Simulation summary

compound & space group & system & measured & theory & cell volume per atom [Å³/atom] \\
\hline
CaMgAgLa & F4̄3m, no. 216 & - & - & r2SCAN & 29 \\
infinite-layer CaCuO₂ & - & (110) in-plane biaxial strain of -1.6% & - & r2SCAN & 11 \\
Hf4SnS9Se & P3m1 & - & - & rev-vdW-DF2 & 22 \\
Sr₃MgIr₂O₉ & P3̄m1, no. 164 & - & - & r2SCAN & 12 \\
Tb4GaSbS9 & Aea2 & - & volume = 21.94 Å³/atom (293 K, diffraction) & r2SCAN+rVV10 & 22 \\
CoBi₂O₆ & P3̄1m, no. 162 & under uniaxial strain of +2.4% in the [0001] direction & - & HSE06 & 13 \\
monoclinic Rb₂MoO₄ & - & - & volume = 20.24 Å³/atom (diffraction) & r2SCAN & 20 \\
GeSnSSe & Cm, no. 8 & - & - & PBEsol & 23 \\